- Nb (Im-3m, no. 229), at 1.5 GPa: PET-OMAD-S (machine-learned potential) mean linear thermal expansion coefficient at 300 K 8.282 10⁻⁶/K, mean Grüneisen parameter at 300 K 1.651, heat capacity at constant pressure at 300 K 24.27 J/(mol K), entropy at 298.15 K 36.94 J/(mol K); vs measured: Nb (Im-3m) at ambient pressure: linear thermal expansion coefficient 7.2 10⁻⁶/K (mean up to 100 C), Grüneisen parameter 1.58; Nb (bcc, Im-3m) at ambient pressure: heat capacity 24.9 J/(mol K) (293 K), standard entropy 36.5 J/(mol K) (298 K, uncertain)
- Bi3PbMg2Rb3 (Pmmn, no. 59): a learned potential, harmonic, on a structure that the potential relaxed and DFT didn't ratio of the lowest phonon gap's upper edge to its lower (1 if there is no gap) by a learned potential 1.39, zero-point energy by a learned potential 16.5 meV per atom, vibrational entropy at 298 K by a learned potential 458.1 J/(mol K)
- hexagonal GaP: PBEsol entropy at 298.15 K 52.86 J/(mol K); vs measured: GaP (F-43m): standard entropy 53.2 J/(mol K) (298 K)
- hexagonal NiSe (P63/mmc): PBEsol lowest optical phonon at the zone centre (negative if imaginary) 101.7 cm⁻¹, mean linear thermal expansion coefficient at 300 K 14.16 10⁻⁶/K, mean Grüneisen parameter at 300 K 2.139, heat capacity at constant pressure at 300 K 49.96 J/(mol K), entropy at 298.15 K 72.34 J/(mol K); vs measured: NiSe (phase not stated): heat capacity 53.4 J/(mol K) (298 K), standard entropy 75.2 J/(mol K) (298 K)
- Sn2Ni4Pr (I4/mcm, no. 140): r2SCAN, quasi-harmonic to first order, at constant pressure, with the electrons' part, if any heat capacity at constant pressure at 300 K by r2SCAN 173.6 J/(mol K)
- CuLu8Na7S16 (Cm, no. 8), element: Cu: r2SCAN, harmonic, at constant volume harmonic heat capacity at 298 K by r2SCAN 742 J/(mol K)
- SnRhHf (F-43m, no. 216): PBEsol, harmonic ratio of the lowest phonon gap's upper edge to its lower (1 if there is no gap) by PBEsol 1, zero-point energy by PBEsol 23.9 meV per atom, vibrational entropy at 298 K by PBEsol 116.7 J/(mol K), harmonic heat capacity at 298 K by PBEsol 72.3 J/(mol K)
- zinc-blende CdTe (F-43m), element: Te: r2SCAN, harmonic ratio of the lowest phonon gap's upper edge to its lower (1 if there is no gap) by r2SCAN 1, zero-point energy by r2SCAN 18.4 meV per atom, vibrational entropy at 298 K by r2SCAN 95.4 J/(mol K), harmonic heat capacity at 298 K by r2SCAN 48.8 J/(mol K), mean frequency of Te's vibrations by r2SCAN 106 cm⁻¹, root-mean-square displacement of Te along one axis at 298 K by r2SCAN 0.131 Å; vs measured: standard entropy 100 J/(mol K) (single crystal, 298 K), heat capacity 49.2 J/(mol K) (cubic, 300 K)
- Ta (Im-3m): PET-OMAD-S (machine-learned potential) mean linear thermal expansion coefficient at 300 K 7.863 10⁻⁶/K, mean Grüneisen parameter at 300 K 1.829, heat capacity at constant pressure at 300 K 24.65 J/(mol K), entropy at 298.15 K 43.30 J/(mol K); vs measured: linear thermal expansion coefficient 6.48 10⁻⁶/K (bcc, 293 K), Grüneisen parameter 1.66 (298 K, heat capacity taken from Debye model, expansion and bulk modulus), heat capacity 25 J/(mol K) (bcc, 293 K), standard entropy 41.5 J/(mol K) (298.15 K, evaluated compilation)
- AlB2-type ZrB2 (P6/mmm, no. 191), at 7.5 GPa: PET-OMAD-S (machine-learned potential) entropy at 298.15 K 36.27 J/(mol K); vs measured: ZrB2 (P6/mmm) at ambient pressure: standard entropy 35.9 J/(mol K) (298 K)
- Ga8Pd2Ru6La (I4/mmm, no. 139): PBEsol, quasi-harmonic to first order, at constant pressure, with the electrons' part, if any heat capacity at constant pressure at 300 K by PBEsol 418 J/(mol K)
- L12 ScAl3 (Pm-3m): PET-OMAD-S (machine-learned potential) lowest optical phonon at the zone centre (negative if imaginary) 227.4 cm⁻¹, mean linear thermal expansion coefficient at 300 K 14.94 10⁻⁶/K, mean Grüneisen parameter at 300 K 1.688, heat capacity at constant pressure at 300 K 91.32 J/(mol K), entropy at 298.15 K 95.84 J/(mol K); vs measured: linear thermal expansion coefficient 16 10⁻⁶/K (polycrystal, 298 to 1173 K, push-rod dilatometry)
- IrGdH6 (F-43m, no. 216), element: H: a learned potential, harmonic, on a structure that the potential relaxed and DFT didn't ratio of the lowest phonon gap's upper edge to its lower (1 if there is no gap) by a learned potential 2.19, zero-point energy by a learned potential 171.3 meV per atom, vibrational entropy at 298 K by a learned potential 102.4 J/(mol K), mean frequency of H's vibrations by a learned potential 1187 cm⁻¹, root-mean-square displacement of H along one axis at 298 K by a learned potential 0.167 Å
- AuBaSb (P63/mmc, no. 194): PBEsol lowest optical phonon at the zone centre (negative if imaginary) 45.15 cm⁻¹, mean linear thermal expansion coefficient at 300 K 14.42 10⁻⁶/K, thermal expansion coefficient across the c axis at 300 K 11.89 10⁻⁶/K, thermal expansion coefficient along the c axis at 300 K 19.46 10⁻⁶/K, mean Grüneisen parameter at 300 K 1.524, heat capacity at constant pressure at 300 K 75.00 J/(mol K)
- Rh3Li2NaO6 (C2/m, no. 12): PET-OMAD-S (machine-learned potential) mean linear thermal expansion coefficient at 300 K 18.61 10⁻⁶/K, mean Grüneisen parameter at 300 K 2.051, heat capacity at constant pressure at 300 K 242.8 J/(mol K), entropy at 298.15 K 215.5 J/(mol K)
- OsCaSi3 (I4mm, no. 107): PBEsol, quasi-harmonic to first order, at constant pressure, with the electrons' part, if any heat capacity at constant pressure at 300 K by PBEsol 115.0 J/(mol K)
- LiRuAl2 (Fm-3m): PET-OMAD-S (machine-learned potential) lowest optical phonon at the zone centre (negative if imaginary) 226.0 cm⁻¹, mean linear thermal expansion coefficient at 300 K 11.84 10⁻⁶/K, mean Grüneisen parameter at 300 K 1.565, heat capacity at constant pressure at 300 K 87.04 J/(mol K), entropy at 298.15 K 94.76 J/(mol K)
- ordered Ba0.75Sr0.25 (P63/mmc, no. 194): PBEsol, quasi-harmonic to first order, at constant pressure, with the electrons' part, if any heat capacity at constant pressure at 300 K by PBEsol 26.3 J/(mol K)
- ordered In0.75Ga0.25Sb (P-43m, no. 215): PBEsol lowest optical phonon at the zone centre (negative if imaginary) 37.36 cm⁻¹, mean linear thermal expansion coefficient at 300 K 5.703 10⁻⁶/K, mean Grüneisen parameter at 300 K 0.631, heat capacity at constant pressure at 300 K 48.36 J/(mol K), entropy at 298.15 K 86.16 J/(mol K)
- rock-salt HfN (Fm-3m), at 6 GPa: PBEsol mean linear thermal expansion coefficient at 300 K 5.427 10⁻⁶/K, mean Grüneisen parameter at 300 K 1.779, heat capacity at constant pressure at 300 K 39.40 J/(mol K), entropy at 298.15 K 42.82 J/(mol K); vs measured: HfN (Fm-3m) at ambient pressure: heat capacity 40.4 J/(mol K); HfN (cubic, Fm-3m) at ambient pressure: standard entropy 45.2 J/(mol K) (298 K); HfN (fcc, Fm-3m) at ambient pressure: linear thermal expansion coefficient 6.9 10⁻⁶/K
- antiperovskite InSc3B: PET-OMAD-S (machine-learned potential) lowest optical phonon at the zone centre (negative if imaginary) 108.3 cm⁻¹, mean linear thermal expansion coefficient at 300 K 6.368 10⁻⁶/K, mean Grüneisen parameter at 300 K 0.767, heat capacity at constant pressure at 300 K 112.70 J/(mol K), entropy at 298.15 K 157.60 J/(mol K)
- CuNaSe (P4/nmm, no. 129): a learned potential, quasi-harmonic to first order, at constant pressure, on a structure that the potential relaxed and DFT didn't heat capacity at constant pressure at 300 K by a learned potential 75.9 J/(mol K)
- ordered Ba0.5Sr0.5 (Pm-3m, no. 221): PET-OMAD-S (machine-learned potential) mean linear thermal expansion coefficient at 300 K -9.455 10⁻⁶/K, mean Grüneisen parameter at 300 K -0.379, heat capacity at constant pressure at 300 K 24.83 J/(mol K), entropy at 298.15 K 58.78 J/(mol K)
- RhPtO4 (I41md, no. 109), double counting: following, kelvin: 600: PBEsol+DMFT at 600 K magnetic ions' share of the states at the poorer edge of the gap by DMFT, taken as 0 if there is no gap or a wide band sets it 0.0 %, electronic heat capacity coefficient by DMFT 12.6 mJ/(mol K²)
- BeOsGe (I4mm, no. 107): PBEsol, quasi-harmonic to first order, at constant pressure, with the electrons' part, if any heat capacity at constant pressure at 300 K by PBEsol 64.8 J/(mol K)
- ordered Ga0.5Al0.5P (P-4m2, no. 115): PBEsol lowest optical phonon at the zone centre (negative if imaginary) 116.9 cm⁻¹, mean linear thermal expansion coefficient at 300 K 3.761 10⁻⁶/K, mean Grüneisen parameter at 300 K 0.557, heat capacity at constant pressure at 300 K 42.54 J/(mol K), entropy at 298.15 K 47.76 J/(mol K)
- ThDyN2 (R-3m, no. 166): PBEsol, quasi-harmonic to first order, at constant pressure, with the electrons' part, if any heat capacity at constant pressure at 300 K by PBEsol 89.2 J/(mol K)
- InGa2N3 (P3m1): PBEsol lowest optical phonon at the zone centre (negative if imaginary) 83.86 cm⁻¹, mean linear thermal expansion coefficient at 300 K 4.097 10⁻⁶/K, thermal expansion coefficient across the c axis at 300 K 4.598 10⁻⁶/K, thermal expansion coefficient along the c axis at 300 K 3.096 10⁻⁶/K, mean Grüneisen parameter at 300 K 0.826, heat capacity at constant pressure at 300 K 111.66 J/(mol K)
- HfSiO (P4/nmm, no. 129): PET-OMAD-S (machine-learned potential) lowest optical phonon at the zone centre (negative if imaginary) 101.2 cm⁻¹, mean linear thermal expansion coefficient at 300 K 11.87 10⁻⁶/K, thermal expansion coefficient across the c axis at 300 K 14.02 10⁻⁶/K, thermal expansion coefficient along the c axis at 300 K 7.571 10⁻⁶/K, mean Grüneisen parameter at 300 K 2.374, heat capacity at constant pressure at 300 K 64.65 J/(mol K)
- cubic SrF2 (Fm-3m, no. 225): PET-OMAD-S (machine-learned potential) mean linear thermal expansion coefficient at 300 K 18.75 10⁻⁶/K, mean Grüneisen parameter at 300 K 1.746, heat capacity at constant pressure at 300 K 70.14 J/(mol K), entropy at 298.15 K 82.71 J/(mol K); vs measured: linear thermal expansion coefficient 18.4 10⁻⁶/K (293 K), Grüneisen parameter 1.62 (298 K, from thermal expansion, thermal and elastic data), heat capacity 69.9 J/(mol K) (295 K), standard entropy 82.13 J/(mol K) (298 K)
- Au4BaCs (P6/mmm, no. 191), element: Au: a learned potential, harmonic, on a structure that the potential relaxed and DFT didn't ratio of the lowest phonon gap's upper edge to its lower (1 if there is no gap) by a learned potential 1, zero-point energy by a learned potential 13.4 meV per atom, vibrational entropy at 298 K by a learned potential 324.0 J/(mol K), mean frequency of Au's vibrations by a learned potential 70 cm⁻¹, root-mean-square displacement of Au along one axis at 298 K by a learned potential 0.128 Å
- zinc blende AlAs (F-43m, no. 216): PET-OMAD-S (machine-learned potential) mean linear thermal expansion coefficient at 300 K 3.954 10⁻⁶/K, mean Grüneisen parameter at 300 K 0.498, heat capacity at constant pressure at 300 K 44.38 J/(mol K), entropy at 298.15 K 56.18 J/(mol K); vs measured: linear thermal expansion coefficient 5.2 10⁻⁶/K (sphalerite, 300 to 1100 K, mean, from lattice parameter data), Grüneisen parameter 0.66 (high-temperature value, thermal expansion), heat capacity 45.8 J/(mol K) (cubic, 300 K), standard entropy 60.2 J/(mol K) (cubic, 298 K)